Simulation summary

Crystal; Space group; System; Method; Remark; Surface ionization energy [eV]; expt.
Zn2GaO2N; Cmc21; (1 1 0) face, ZnO termination above ZnO, from the bulk band edges; r2SCAN; -; 5.98; -
CaIn2P2; P63/mmc; (10-11) face, a half-occupied layer of CaIn2 termination above In, from the bulk band edges; HSE06; -; 3.00; -
strontium titanate; Imma; (0 1 1) face, O (out of SrO2) termination above Ti, from the bulk band edges; r2SCAN; -; 7.46; SrTiO3 (cubic perovskite, Pm-3m): surface ionisation energy 7.5 eV ((001) face, photoelectron spectroscopy)
Sm(IO3)3·2H2O; P-1; (100) surface, ending in half a plane of O over half a plane of O and O, from the bulk band edges; r2SCAN+rVV10; 4f levels left out; 8.06; -
BaAgAlH6; F-43m; (1 1 0) face, 5.4 Å film; PBEsol; -; 4.68; -
rubidium tellurite; P-3; (0001) face; r2SCAN; -; 4.19; -
ordered Hf0.5Zr0.5O2; P21; (0 0 1) face, O termination above O and Hf, from the bulk band edges; HSE06; -; 8.70; -
ammonium heptafluoroprotactinate; P21/c; (1 0 0) face, H termination above a half-occupied layer of H2F2 and N, from the bulk band edges; HSE06; -; 9.44; -
BaZnTiSe4; P4/nbm; (100) surface, 12.2 Å film; LDA; -; 5.95; -
BaMgF4; Cmcm; (010) surface, 14.4 Å film; r2SCAN; -; 8.73; -
CuAlTeSe; Cc; (1 1 -1) face, Cu termination above Se and Cu, from the bulk band edges; HSE06; -; 5.55; -
TiHf2S6; P-31m; two-dimensional crystal, 1 layer; r2SCAN+rVV10; -; 6.52; -